When Sc3AuN (Imma) is calculated with DFT (r2SCAN), the E above hull is 0.0 meV/atom, the cohesive energy of the solid is 5.39 eV atom⁻¹, the N(EF) is 0.73 per eV per atom, the unenhanced Sommerfeld coefficient γ is 8.55 mJ/(mol K²), the crystal density is 6.82 g cm⁻³ and the E_form (SOC) is -1.357 eV atom⁻¹. When YNi4Al8 (I4/mmm) is calculated with DFT (r2SCAN), the E above hull is 6 meV/atom, the cohesive energy of the solid is 4.58 eV atom⁻¹, the N(EF) is 0.33 per eV per atom, the unenhanced Sommerfeld coefficient γ is 10.3 mJ/(mol K²) and the crystal density is 4.87 g cm⁻³. We ran PBEsol+DMFT on WMn2Si (Fm-3m) and found that its linear specific heat coefficient γ is 3.012 mJ/(mol K²). When TaMn4Rh (F-43m) is calculated with DFT (r2SCAN), the E above hull is 208 meV/atom, the cohesive energy of the solid is 4.44 eV atom⁻¹, the N(EF) is 0.56 per eV per atom, the unenhanced Sommerfeld coefficient γ is 7.92 mJ/(mol K²), the crystal density is 10.11 g cm⁻³ and the E_form (SOC) is -0.058 eV atom⁻¹. When SrInGe (Pnma) is calculated with DFT (r2SCAN), the E above hull is 40 meV/atom, the cohesive energy of the solid is 3.25 eV atom⁻¹, the N(EF) is 0.27 per eV per atom, the unenhanced Sommerfeld coefficient γ is 1.89 mJ/(mol K²) and the crystal density is 5.59 g cm⁻³. We ran PBEsol+DMFT on Co7Ag (Fmm2) (+1% biaxial strain in the (001) plane) and found that its linear specific heat coefficient γ is 165.20 mJ/(mol K²). In the lab, Mg (P63/mmc) shows a cohesive energy of 1.55 eV per atom (heat of sublimation), a Sommerfeld coefficient of 1.3 mJ/(mol K²) (from the heat capacity) and a density of 1.74 g/cm³ (hex). We ran DFT (r2SCAN) on hcp Mg (P63/mmc) and found that its E above hull is 0.0 meV/atom, its cohesive energy of the solid is 1.71 eV atom⁻¹, its N(EF) is 0.37 per eV per atom, its unenhanced Sommerfeld coefficient γ is 0.86 mJ/(mol K²) and its crystal density is 1.79 g cm⁻³. We ran DFT (r2SCAN) on La2IrPtZn4 (Amm2) and found that its E above hull is 15 meV/atom, its cohesive energy of the solid is 3.98 eV atom⁻¹, its N(EF) is 0.45 per eV per atom, its unenhanced Sommerfeld coefficient γ is 8.40 mJ/(mol K²), its crystal density is 9.61 g cm⁻³ and its E_form (SOC) is -0.649 eV atom⁻¹. We ran PBEsol+DMFT on Sc3Pd2Au (P4/mmm) and found that its linear specific heat coefficient γ is 10.254 mJ/(mol K²). When Ca3Al3N5 (P-1) is calculated with DFT (r2SCAN), the CV,m at 50 K is 21 J/(mol K), the CV,m at 100 K is 69 J/(mol K), the CV,m at 200 K is 150 J/(mol K), the CV,m at 298 K is 197 J/(mol K), the CV,m at 600 K is 250 J/(mol K) and the CV,m at 1000 K is 265 J/(mol K). We ran PBEsol+DMFT on IrNi6Ag (P4/mmm) and found that its linear specific heat coefficient γ is 47.536 mJ/(mol K²). In experiments on BeS (F-43m), the heat capacity is 34 J/(mol K) (298 K) and the standard entropy is 34 J/(mol K) (298 K). When BeS (P42/mnm) is calculated with DFT (r2SCAN), the lowest zone-center optical phonon frequency (negative if imaginary) is 71.92 cm^-1, the average linear thermal expansion coefficient at 300 K is 5.665 ppm/K, the heat-capacity-weighted average of the mode Grüneisen parameters at 300 K is 0.751, the isobaric heat capacity Cp at T = 300 K is 37.02 J/(mol K) and the entropy at 298.15 K is 31.62 J/(mol K). When Ta4Nb2C5 (C2/m) is calculated with DFT (r2SCAN), the E above hull is 5 meV/atom, the cohesive energy of the solid is 8.23 eV atom⁻¹, the N(EF) is 0.33 per eV per atom, the unenhanced Sommerfeld coefficient γ is 8.5 mJ/(mol K²), the crystal density is 12.15 g cm⁻³ and the E_form (SOC) is -0.703 eV atom⁻¹. When HgCd7Te8 (F-43m) is calculated with r²SCAN+rVV10, the vibrational contribution to the entropy at 50 K is 182 J/(mol K), the vibrational contribution to the entropy at 100 K is 374 J/(mol K), the vibrational contribution to the entropy at 200 K is 622 J/(mol K), the vibrational contribution to the entropy at 298 K is 776 J/(mol K), the vibrational contribution to the entropy at 600 K is 1051 J/(mol K) and the vibrational contribution to the entropy at 1000 K is 1254 J/(mol K). When Hf2S (P-3m1) is calculated with DFT-PBEsol, the entropy at 298.15 K is 99.33 J/(mol K). When CoPt2 (C2/m) is calculated with PBEsol+DMFT, the linear specific heat coefficient γ is 41.34 mJ/(mol K²). We ran DFT (r2SCAN) on Ta3B2 (P4/mbm) and found that its vibrational contribution to the entropy at 50 K is 5.0 J/(mol K), its vibrational contribution to the entropy at 100 K is 27.0 J/(mol K), its vibrational contribution to the entropy at 200 K is 72.0 J/(mol K), its vibrational contribution to the entropy at 298 K is 108.5 J/(mol K), its vibrational contribution to the entropy at 600 K is 185.5 J/(mol K) and its vibrational contribution to the entropy at 1000 K is 247.0 J/(mol K). We ran DFT (r2SCAN) on La2Rh2Ge3 (Cmcm) and found that its E above hull is 108 meV/atom, its cohesive energy of the solid is 5.21 eV atom⁻¹, its N(EF) is 0.53 per eV per atom, its unenhanced Sommerfeld coefficient γ is 8.68 mJ/(mol K²) and its crystal density is 8.10 g cm⁻³. When Ba6RhS2I3 (C2/m) is calculated with r²SCAN+rVV10, the E above hull is 12 meV/atom, the cohesive energy of the solid is 4.16 eV atom⁻¹, the N(EF) is 0.43 per eV per atom, the unenhanced Sommerfeld coefficient γ is 12.1 mJ/(mol K²), the crystal density is 4.99 g cm⁻³ and the E_form (SOC) is -1.677 eV atom⁻¹. We ran DFT (r2SCAN) on Zr2Ti3Co2 (C2/m) and found that its E above hull is 106 meV/atom, its cohesive energy of the solid is 5.11 eV atom⁻¹, its N(EF) is 1.01 per eV per atom, its unenhanced Sommerfeld coefficient γ is 16.59 mJ/(mol K²) and its crystal density is 6.31 g cm⁻³. When Ni4Be8Si (I4/m) is calculated with r²SCAN, harmonic, at constant volume, the harmonic heat capacity CV at 298 K (r2SCAN) is 242 J/(mol K). We ran DFT (r2SCAN) on BaCuZnGe2 (I-4m2) and found that its E above hull is 29 meV/atom, its cohesive energy of the solid is 3.43 eV atom⁻¹, its N(EF) is 0.31 per eV per atom, its unenhanced Sommerfeld coefficient γ is 3.70 mJ/(mol K²) and its crystal density is 6.60 g cm⁻³. When PdNb3S6 (R-3) is calculated with DFT (r2SCAN), the E above hull is 90 meV/atom, the cohesive energy of the solid is 5.16 eV atom⁻¹, the N(EF) is 0.73 per eV per atom, the unenhanced Sommerfeld coefficient γ is 17.2 mJ/(mol K²) and the crystal density is 5.18 g cm⁻³. When MgTe (phase not stated) is measured, the standard entropy is 74.5 J/(mol K) (298 K). We ran PBEsol, harmonic on MgTe (Fm-3m) (element: Te) and found that its edge ratio ν_high/ν_low of the lowest-frequency vibrational band gap calculated with PBEsol (1 if no gap opens) is 1.3, its phonon zero-point energy (ZPE) with the PBEsol functional is 24.2 meV/atom, its vibrational entropy at 298 K (PBEsol) is 80.4 J/(mol K), its phonon band centre of the Te sublattice (DFT-PBEsol) is 85 cm^-1, its PBEsol average force constant of tellurium is 65 N/m and its PBEsol rms displacement of Te along one axis at 0 K is 0.0423 Å. When LiCu2AsS4 (I-42m) is calculated with DFT (r2SCAN), the CV,m at 50 K is 47.2 J/(mol K), the CV,m at 100 K is 100.0 J/(mol K), the CV,m at 200 K is 158.4 J/(mol K), the CV,m at 298 K is 178.4 J/(mol K), the CV,m at 600 K is 193.6 J/(mol K) and the CV,m at 1000 K is 197.6 J/(mol K). When LiCuGe (P-6m2) is calculated with r²SCAN, harmonic, at constant volume, the harmonic heat capacity CV at 298 K (r2SCAN) is 68.1 J/(mol K). When Y2Mg3Rh2 (C2/m) is calculated with DFT (r2SCAN), the E above hull is 52 meV/atom, the cohesive energy of the solid is 3.98 eV atom⁻¹, the N(EF) is 0.54 per eV per atom, the unenhanced Sommerfeld coefficient γ is 8.89 mJ/(mol K²) and the crystal density is 5.06 g cm⁻³. We ran PBEsol+DMFT on Pt4CoNi (P4/nmm) (+1.5% shear strain between [110] and [001]) and found that its linear specific heat coefficient γ is 70.68 mJ/(mol K²). When TaNbP2 (Pmm2) (-1.5% biaxial strain in the (010) plane) is calculated with PBEsol+DMFT, the linear specific heat coefficient γ is 0.516 mJ/(mol K²). When WMo2Cr (P4/mmm) is calculated with PET-OMAD-S (machine-learned potential), the entropy at 298.15 K is 115.40 J/(mol K). We ran DFT (r2SCAN) on Y5RuIr4 (P4/mmm) and found that its E above hull is 25 meV/atom, its cohesive energy of the solid is 6.30 eV atom⁻¹, its N(EF) is 0.31 per eV per atom, its unenhanced Sommerfeld coefficient γ is 7.3 mJ/(mol K²), its crystal density is 11 g cm⁻³ and its E_form (SOC) is -0.738 eV atom⁻¹. When Ti4Sb (Imma) is calculated with DFT (r2SCAN), the E above hull is 68 meV/atom, the cohesive energy of the solid is 4.54 eV atom⁻¹, the N(EF) is 0.75 per eV per atom, the unenhanced Sommerfeld coefficient γ is 8.85 mJ/(mol K²), the crystal density is 5.95 g cm⁻³ and the E_form (SOC) is -0.285 eV atom⁻¹.